DFT results

r2SCAN+rVV10 predicts that CaBi [C2/m] has an energy above the convex hull of 62 meV/atom, a crystal binding energy relative to isolated atoms of 3.26 eV per atom, a N(EF) of 0.20 per eV per atom, a bare electronic specific heat coefficient γ of 0.92 mJ/(mol K²), a density of 6.56 g cm⁻³ and a formation energy per atom including spin-orbit coupling of -0.867 eV per atom.
DFT-r2SCAN gives Bi2Pt7PdAs2 [I4/mmm] an energy above the convex hull of 10 meV/atom, a crystal binding energy relative to isolated atoms of 4.77 eV per atom, a N(EF) of 0.55 per eV per atom, a bare electronic specific heat coefficient γ of 15.6 mJ/(mol K²), a density of 14.4 g cm⁻³ and a formation energy per atom including spin-orbit coupling of -0.204 eV per atom.
DFT-r2SCAN gives Cr4Hf2Ge5 [Ibam] an energy above the convex hull of 4 meV/atom, a crystal binding energy relative to isolated atoms of 4.48 eV per atom, a N(EF) of 0.56 per eV per atom, a bare electronic specific heat coefficient γ of 14.5 mJ/(mol K²), a density of 8.91 g cm⁻³ and a formation energy per atom including spin-orbit coupling of -0.290 eV per atom.
DFT-r2SCAN predicts that L12 Rh3Ta has an energy above the convex hull of 0.0 meV/atom, a crystal binding energy relative to isolated atoms of 6.72 eV per atom, a N(EF) of 0.47 per eV per atom, a bare electronic specific heat coefficient γ of 4.40 mJ/(mol K²), a density of 14.1 g cm⁻³ and a formation energy per atom including spin-orbit coupling of -0.649 eV per atom.
PBEsol+DMFT gives Ni3Co3Mo4 [P3m1] a Sommerfeld coefficient of 90.87 mJ/(mol K²).
r2SCAN+rVV10 gives ScAgBaSe3 [Cmcm] a vibrational contribution to the entropy at 50 K of 37.8 J/(mol K), a vibrational contribution to the entropy at 100 K of 100.8 J/(mol K), a vibrational contribution to the entropy at 200 K of 189.6 J/(mol K), a vibrational contribution to the entropy at 298 K of 246.0 J/(mol K), a vibrational contribution to the entropy at 600 K of 348.6 J/(mol K) and a vibrational contribution to the entropy at 1000 K of 424.8 J/(mol K).
r2SCAN+U gives Pu2PbKCl8 [P2/m] an energy above the convex hull of 98 meV/atom, a N(EF) of 0.42 per eV per atom, a bare electronic specific heat coefficient γ of 11.9 mJ/(mol K²), a density of 4.31 g cm⁻³ and a total DOS at the Fermi energy calculated with SOC of 0.50 per eV per atom.
r2SCAN+rVV10 gives In2AuSe4 [I-4] an energy above the convex hull of 120 meV/atom, a crystal binding energy relative to isolated atoms of 3.23 eV per atom, a N(EF) of 0.77 per eV per atom, a bare electronic specific heat coefficient γ of 12.74 mJ/(mol K²), a density of 6.52 g cm⁻³ and a formation energy per atom including spin-orbit coupling of -0.387 eV per atom.
DFT-r2SCAN gives AuNa3O2 [P42/mnm] a vibrational contribution to the entropy at 50 K of 21.0 J/(mol K), a vibrational contribution to the entropy at 100 K of 58.8 J/(mol K), a vibrational contribution to the entropy at 200 K of 124.8 J/(mol K), a vibrational contribution to the entropy at 298 K of 174.0 J/(mol K), a vibrational contribution to the entropy at 600 K of 271.2 J/(mol K) and a vibrational contribution to the entropy at 1000 K of 345.6 J/(mol K).
PBEsol+DMFT gives the (110) surface of Rh4Al [I4/m] (4.2 Å film) a Sommerfeld coefficient of 22.295 mJ/(mol K²).
DFT-r2SCAN gives hafnium tetrafluoride (HfF4) [C2/c] a vibrational contribution to the entropy at 50 K of 6.5 J/(mol K), a vibrational contribution to the entropy at 100 K of 27.0 J/(mol K), a vibrational contribution to the entropy at 200 K of 72.5 J/(mol K), a vibrational contribution to the entropy at 298 K of 110.5 J/(mol K), a vibrational contribution to the entropy at 600 K of 188.5 J/(mol K) and a vibrational contribution to the entropy at 1000 K of 250.5 J/(mol K). Experimentally, it has a standard entropy of 27 cal/(mol K) (monoclinic, 298 K).
DFT-r2SCAN gives Sr3Pd7B2 [R-3m] an energy above the convex hull of 3 meV/atom, a crystal binding energy relative to isolated atoms of 4.48 eV per atom, a N(EF) of 0.21 per eV per atom, a bare electronic specific heat coefficient γ of 6.0 mJ/(mol K²) and a density of 8.09 g cm⁻³.
DFT-r2SCAN predicts that Nb2HfB6 [P6/mmm] has an energy above the convex hull of 5 meV/atom, a crystal binding energy relative to isolated atoms of 7.12 eV per atom, a N(EF) of 0.25 per eV per atom, a bare electronic specific heat coefficient γ of 5.22 mJ/(mol K²), a density of 8.39 g cm⁻³ and a formation energy per atom including spin-orbit coupling of -0.857 eV per atom.
r2SCAN+rVV10 gives amorphous As40S35Te25 (remark: a learned potential made the glass) a phonon contribution to the entropy at room temperature of 4.76 k_B per atom and a zero-point energy of 30.1 meV/atom.
DFT-r2SCAN gives PtZnGa2 [Cmcm] an energy above the convex hull of 34 meV/atom, a crystal binding energy relative to isolated atoms of 3.65 eV per atom, a N(EF) of 0.27 per eV per atom, a bare electronic specific heat coefficient γ of 2.56 mJ/(mol K²), a density of 10.28 g cm⁻³ and a formation energy per atom including spin-orbit coupling of -0.434 eV per atom.
DFT-r2SCAN gives VRhIr6 [P4/mmm] an energy above the convex hull of 25 meV/atom, a crystal binding energy relative to isolated atoms of 6.87 eV per atom, a N(EF) of 0.86 per eV per atom, a bare electronic specific heat coefficient γ of 16.24 mJ/(mol K²), a density of 19.45 g cm⁻³ and a formation energy per atom including spin-orbit coupling of -0.270 eV per atom.
PBEsol+DMFT predicts that Pt2CoHf [I4/mmm] has a Sommerfeld coefficient of 60.00 mJ/(mol K²).
PBEsol+DMFT gives Co2Ga2Ge [P-3m1] a Sommerfeld coefficient of 9.725 mJ/(mol K²).
r2SCAN+rVV10, harmonic predicts that Sn3NiY3 [C2/m] has a maximum phonon frequency (r2SCAN) of 226 cm-1, a vibrational contribution to the entropy at 298 K using the r²SCAN functional of 270.9 J/(mol K), a wavenumber of the largest imaginary mode at the r²SCAN level (written as negative, 0 if absent) of 0 cm-1, a 1D u_rms(Sn) at 0 K (r2SCAN) of 0.0372 Å, a r2SCAN Sn-projected mean phonon frequency ⟨ω⟩ of 122 cm-1 and a r²SCAN average force constant of tin of 119 N/m.
r2SCAN+U gives V4MgO10 [P-1] a constant-volume heat capacity at 50 K of 26 J/(mol K), a constant-volume heat capacity at 100 K of 94 J/(mol K), a constant-volume heat capacity at 200 K of 206 J/(mol K), a constant-volume heat capacity at 298 K of 267 J/(mol K), a constant-volume heat capacity at 600 K of 338 J/(mol K) and a constant-volume heat capacity at 1000 K of 360 J/(mol K).
DFT-r2SCAN predicts that vanadium disilicide (VSi2) [Fddd] has an energy above the convex hull of 25 meV/atom, a crystal binding energy relative to isolated atoms of 5.11 eV per atom, a N(EF) of 0.43 per eV per atom, a bare electronic specific heat coefficient γ of 3.00 mJ/(mol K²) and a density of 4.74 g cm⁻³. When VSi2 (P6222) is measured, the Sommerfeld coefficient is 6.06 mJ/(mol K²) (low-temperature specific heat). When VSi2 (hexagonal, P6222) is measured, the density is 4.5 g/cm³.
DFT-r2SCAN predicts that InNb2Ti4 [C2/m] has an energy above the convex hull of 48 meV/atom, a crystal binding energy relative to isolated atoms of 4.92 eV per atom, a N(EF) of 0.95 per eV per atom, a bare electronic specific heat coefficient γ of 15.61 mJ/(mol K²) and a density of 6.41 g cm⁻³.
DFT-r2SCAN gives Al2CaSiO6 [Cc] a vibrational contribution to the entropy at 50 K of 3 J/(mol K), a vibrational contribution to the entropy at 100 K of 21 J/(mol K), a vibrational contribution to the entropy at 200 K of 77 J/(mol K), a vibrational contribution to the entropy at 298 K of 134 J/(mol K), a vibrational contribution to the entropy at 600 K of 270 J/(mol K) and a vibrational contribution to the entropy at 1000 K of 388 J/(mol K). In experiments on Al2CaSiO6 (alloy, C2/c), the standard entropy is 135.3 J/(mol K) (298.15 K, adiabatic calorimetry).
r2SCAN+rVV10 gives amorphous B–C–N–H (63 at.% B, 7 at.% C, 12 at.% N and 18 at.% H, density 1.759 g/cm³) (remark: a learned potential made the glass) a phonon contribution to the entropy at room temperature of 0.824 k_B per atom and a zero-point energy of 157 meV/atom.
PET-OMat, harmonic, at constant volume, on a structure that the potential relaxed and DFT didn't gives RhFe2Ta [P4/mmm] a harmonic heat capacity at 298 K by a learned potential of 93.6 J/(mol K).
DFT-r2SCAN predicts that MgCu4P2 [R-3m] has an energy above the convex hull of 66 meV/atom, a crystal binding energy relative to isolated atoms of 3.64 eV per atom, a N(EF) of 0.15 per eV per atom, a bare electronic specific heat coefficient γ of 2.45 mJ/(mol K²) and a density of 5.91 g cm⁻³.
DFT-r2SCAN predicts that ScAgSbS4 [Imma] has an energy above the convex hull of 23 meV/atom, a crystal binding energy relative to isolated atoms of 3.95 eV per atom, a N(EF) of 0.30 per eV per atom, a bare electronic specific heat coefficient γ of 5.04 mJ/(mol K²), a density of 4.22 g cm⁻³ and a formation energy per atom including spin-orbit coupling of -0.907 eV per atom.
r2SCAN+rVV10 gives ScSnTe3 [P21/m] an energy above the convex hull of 49 meV/atom, a crystal binding energy relative to isolated atoms of 3.83 eV per atom, a N(EF) of 0.36 per eV per atom, a bare electronic specific heat coefficient γ of 4.20 mJ/(mol K²), a density of 5.73 g cm⁻³ and a formation energy per atom including spin-orbit coupling of -0.785 eV per atom.
DFT-r2SCAN predicts that Zn2CoLa [R3m] has an energy above the convex hull of 159 meV/atom, a crystal binding energy relative to isolated atoms of 3.04 eV per atom, a N(EF) of 0.62 per eV per atom, a bare electronic specific heat coefficient γ of 5.84 mJ/(mol K²) and a density of 6.87 g cm⁻³.
DFT-r2SCAN gives MoV2B4 [Immm] an energy above the convex hull of 52 meV/atom, a crystal binding energy relative to isolated atoms of 6.38 eV per atom, a N(EF) of 0.37 per eV per atom, a bare electronic specific heat coefficient γ of 6.09 mJ/(mol K²) and a density of 6.47 g cm⁻³.
r2SCAN+U gives rhombohedral iron(III) fluoride (FeF3) [R-3c] a vibrational contribution to the entropy at 50 K of 5.6 J/(mol K), a vibrational contribution to the entropy at 100 K of 22.8 J/(mol K), a vibrational contribution to the entropy at 200 K of 60.4 J/(mol K), a vibrational contribution to the entropy at 298 K of 90.8 J/(mol K), a vibrational contribution to the entropy at 600 K of 153.2 J/(mol K) and a vibrational contribution to the entropy at 1000 K of 202.8 J/(mol K). Measurements on it find a standard entropy of 98.32 J/(mol K) (298 K).
PBEsol+DMFT gives NbRu [Pmmn] a Sommerfeld coefficient of 7.356 mJ/(mol K²).